DFT results

formula  space group  system  measured  functional  remark  result
tetragonal Hf3Ge2(110) on a monoclinic AlGa3N4(010) [wurtzite (11-20)] substrate  -  -  -  r2SCAN+rVV10  -  minimum interfacial distance 1.92 Å; interface dipole Δ 0.05 eV
BaY2In3  P4/mmm  -  -  r2SCAN  -  average volume per atom 30.0 Å3/atom
monoclinic Nb6C5(021) on a tetragonal MgF2(101) substrate  -  -  -  r2SCAN+rVV10  this method failed a lab check: work of separation  W_sep 1.19 J m⁻²
monoclinic NaTiVS4  #8  -  -  HSE06  -  computed energy gap 1.05 eV
hexagonal Ba3CoN3  #176  -  -  r2SCAN  -  average Bader charge of Ba 1.28 e; average Bader charge of Co 0.79 e; average Bader charge of N -1.54 e
monolayer GaTe on Ru(10-11)  -  -  -  r2SCAN+rVV10  -  unrelaxed separation energy per unit area 1.405 J m⁻²; interface distance d 2.302 Å; contact work function 5.093 eV; vacuum-level shift ΔE_vac upon sheet adsorption -0.814 eV
orthorhombic Ca2Pt2Ag  #71  -  -  r2SCAN  -  reflectivity (450 nm) 42 %; reflectivity (550 nm) 46 %; reflectivity (633 nm) 47 %; reflectivity (650 nm) 46 %
rhombohedral Sr6Ni5O15  #155  -  -  r2SCAN+U  -  pressure coefficient of the highest-frequency mode 5.4 cm-1/GPa; mode gamma of the highest-energy phonon 0.91; lowest Grüneisen parameter among modes from 50 cm-1 upward 0.46; volumetric elastic modulus 115 GPa
triclinic Sr2HIO6  #1  -  -  r2SCAN shifted to the HSE06 gap  -  long-wavelength index of refraction 1.80; optical permittivity ε_opt 3.22; n(589 nm) 1.82; Δn (long-wavelength limit) 0.041; optical anisotropy Δn (589 nm) 0.044; Abbe no. 47
tetragonal MnFe3Ni12  #123  constrained to the MnPd3Ni12 lattice  -  PBEsol  -  shear sound speed (polycrystalline) 3.289 km/s; Debye temperature ΘD from the average sound velocity 484.3 K
monoclinic YBi3Te6  #11  -  -  r2SCAN+rVV10  -  energy above the hull (EAH) 45 meV/atom; atomization energy per atom 3.28 eV atom⁻¹; density ρ 7.13 g/cm³; energy of formation including the spin-orbit interaction -0.518 eV atom⁻¹
trigonal Cu2Al3  #164  Al and Cu on each other's sites, charge: 0  -  r2SCAN  -  formation energy of a close antisite pair 1.30 eV
Sc4Mg5Hf  P4/mmm  -  -  r2SCAN  -  formation energy 0.01 eV atom⁻¹
trigonal Cs3K2YF9  #164  -  -  HSE06  -  largest absolute integrated magnetization in any F atomic sphere 0.34 μ_B
tetragonal Sr2RhIr3Sb4  #115  -  -  r2SCAN  -  plasma energy ħω_p 3.64 eV; r.m.s. Fermi speed 5.15 ×10⁵ m/s; ρ0 × λ 20.4 ×10⁻¹⁶ Ω m²; lowest free-carrier plasma energy 1.49 eV; ħω_p (max) 4.33 eV; best-axis ρλ 14.4 ×10⁻¹⁶ Ω m²
C2N2Te3  Pnma  at 0.5 GPa  -  rVV10  -  electron band mass 0.62 m_e
ferberite (iron tungstate)  #13  -  ordered moment 4.75 μB (for Fe, at 30 K, by neutron diffraction, on a powder)  MVS  -  electronic DOS in a window of about ±0.4 eV centered on the Fermi energy 0.461 states/eV per atom; spin polarization near the Fermi level -99.75 %; largest on-site spin moment 3.781 μ_B
cubic Cu3Au(110) on an orthorhombic ScAlO3(001) substrate  -  -  -  r2SCAN+rVV10 with HSE06 band edges  this method failed a lab check: a barrier's change between two metals on one substrate  Schottky barrier height for electrons 3.47 eV; Schottky barrier height for holes 3.06 eV
cubic ZrTe3O8  #206  -  -  derived from HSE06, and from the study of self-trapping (r2SCAN, with the carrier's self-interaction removed)  -  computed Eg − STH level depth 2.93 eV
monoclinic AuGeSiP3  #8  -  -  r2SCAN  metallic, and in good metals electrons carry most of the heat  Pugh's ratio B/G 2.11; longitudinal speed of sound 5.29 km/s; shear wave velocity 2.85 km/s; average acoustic velocity 3.18 km/s; Debye characteristic temperature 350 K; minimum lattice thermal conductivity 0.83 W/m·K
tetragonal ScAl2N3  #119  uniaxially strained by +1% along [001]  -  HSE06  -  computed energy gap 3.60 eV
cubic In2Ir2O7  #227  -  -  r2SCAN  -  In-5s N(EF) per eV per In atom 0.096; In-5p N(EF) per eV per In atom 0.049; Ir-5d N(EF) per eV per Ir atom 1.25; O-2p N(EF) per eV per O atom 0.17
hexagonal Cr3Al9Si  #194  -  -  r2SCAN  -  Cr-3d N(EF) per eV per Cr atom 0.91; Al-3p N(EF) per eV per Al atom 0.12; Si-3p N(EF) per eV per Si atom 0.11
glassy Ta0.71Al0.17Y0.12O2.21  -  -  -  r2SCAN+rVV10  a learned potential made the glass  Cahill-Watson-Pohl minimum thermal conductivity at T = 300 K 0.78 W/m·K; high-temperature minimum thermal conductivity (Cahill model) 0.84 W/m·K; longitudinal speed of sound 4.16 km/s; transverse sound velocity 2.26 km/s
chalcopyrite-type silver iron sulfide  -  -  -  HSE06  -  computed minimum direct energy gap 2.12 eV
orthorhombic Ba4ZnIr2O10  #36  -  -  r2SCAN  -  electron density-of-states effective mass 13 m_e; effective density of states at the conduction band edge at 300 K 1.2e+21 cm⁻³; gap to the next-higher conduction band in the same spin channel 0.00 eV; effective mass (holes) 16 m_e; effective hole mass for density of states calculations 9.2 m_e; effective valence band density of states (300 K) 7e+20 cm⁻³
ScPd3Sn  Cmcm  -  -  r2SCAN  -  density ρ 9.49 g/cm³
YAcO2Se  P4mm  -  -  r2SCAN  -  electron band mass 0.81 m_e
rhombohedral Cs4MnSb2Br12  #166  -  -  r2SCAN+U+rVV10  -  number of electrons in occupied 5p states per Cs atom 6.0; Cs 5p-band center vs. VBM (occupied states) -7.59 eV; number of electrons in occupied 3d states per Mn atom 5.2; Mn 3d-band center vs. VBM (occupied states) -3.66 eV; number of electrons in occupied 5s states per Sb atom 1.9; Sb 5s-band center vs. VBM (occupied states) -7.87 eV
RbKAg2Te2  P-3m1  -  -  TASK  -  computed energy gap 1.63 eV
orthorhombic Li6Au5Cd  #71  -  -  r2SCAN  -  Au-5d N(EF) per eV per Au atom 0.041; Cd-4d N(EF) per eV per Cd atom 0.005
monoclinic SrFe3(P2O7)2  #14  -  -  r2SCAN+U  -  Pugh's ratio B/G 1.97; longitudinal speed of sound 6.48 km/s; shear wave velocity 3.56 km/s; average acoustic velocity 3.97 km/s; Debye characteristic temperature 519 K; minimum lattice thermal conductivity 1.5 W/m·K